Task: estimate the HSE06+D3 result for perovskite NaO3Os.
Answer: spin magnetic moment of Os 1.22 μB
When it is measured, the ordered moment is 1 μB (for Os, by neutrons and x-rays).